DFT (r2SCAN) predicts that Sr3Ag2Au4 [C2/m] has an E_f of -0.64 eV/atom. DFT (r2SCAN) predicts that Sc2HfZn3 [P-3m1] has an E_f of -0.33 eV/atom. DFT (r2SCAN) gives Pt3Au [R-3m] an E_f of 0.02 eV/atom. HSEsol gives CaGa2SnAs4 [I-42m] an E_f of -0.39 eV/atom. DFT (r2SCAN) predicts that In8Ga6AlMoF32 [P-1] has an E_f of -2.60 eV/atom. DFT (r2SCAN) gives Mn3O(PO4)3 [P21/m] an E_f of -2.15 eV/atom. DFT (r2SCAN) gives La3DyC8 [P4/mmm] an E_f of -0.31 eV/atom. DFT (r2SCAN) gives Ba2GaO3 [P-1] an E_f of -2.48 eV/atom. DFT (PBEsol) predicts that Ba2Ca2Ag3AuBi4 [Cm] has an E_f of -0.66 eV/atom. PET-OMat-S (machine-learned potential) predicts that ZrNi2P2 [P-3m1] has an E_f of -0.93 eV/atom. Measurements on RuSe2 (Pa-3) find a formation enthalpy of -160 kJ/mol (at 298 K, from decomposition pressures). BLYP gives RuSe2 [Pa-3] an E_f of -0.31 eV/atom. r²SCAN+rVV10 gives In2WO5(O2) [P21/c] an E_f of -1.82 eV/atom. r²SCAN+rVV10 gives Gd2W4O15 [P21/c] an E_f of -2.72 eV/atom. hybrid DFT (HSE06) predicts that InGe2Sb [I-42d] has an E_f of 0.07 eV/atom. DFT (r2SCAN) predicts that Ca3Al [P63/m] has an E_f of -0.15 eV/atom. r²SCAN+rVV10 predicts that C2H3CuN4 [P21/c] has an E_f of -0.03 eV/atom. DFT (r2SCAN) predicts that La2MnGe3 [Fmmm] has an E_f of -0.73 eV/atom. vdW-DF-cx gives red bronze KMo3O9 [C2/m] an E_f of -2.08 eV/atom. DFT (r2SCAN) predicts that Ga4BAs4Sb [R3m] has an E_f of -0.17 eV/atom. DFT (r2SCAN) gives Sr3Mn2O5 [Cmmm] an E_f of -2.54 eV/atom. SevenNet-l3i5 (machine-learned potential) gives Mn2Fe3Pt2Co [Pmm2] an E_f of -0.08 eV/atom. r²SCAN+U gives Mg3GeO5 [P-1] (no spin) an E_f of -2.69 eV/atom. r²SCAN+rVV10 gives KLuAgTe3 [P21/m] an E_f of -1.01 eV/atom. DFT (r2SCAN) gives La6C2NCl3 [C2/m] an E_f of -1.47 eV/atom. r²SCAN+rVV10 gives K3Pm3ZrS8 [R-3m] an E_f of -2.08 eV/atom. DFT (LDA) gives CaHfN2 [P4/nmm] (remark: doubtful: it includes the strain energy of another functional's geometry) an E_f of -1.73 eV/atom. DFT (r2SCAN) predicts that Ni3ZnSi2 [P6/mmm] has an E_f of -0.41 eV/atom. r²SCAN+SOC gives In3GaN2Sb2 [C2/m] an E_f of 0.39 eV/atom. DFT (r2SCAN) predicts that Na2ZrSeS2 [C2/m] has an E_f of -1.66 eV/atom. DFT (r2SCAN) gives LiCa2PuO6 [P21/c] an E_f of -2.82 eV/atom. DFT (r2SCAN) gives BC2N [Cm] an E_f of -0.51 eV/atom. DFT (r2SCAN) gives Er2Ir3Si [R-3m] an E_f of -1.08 eV/atom.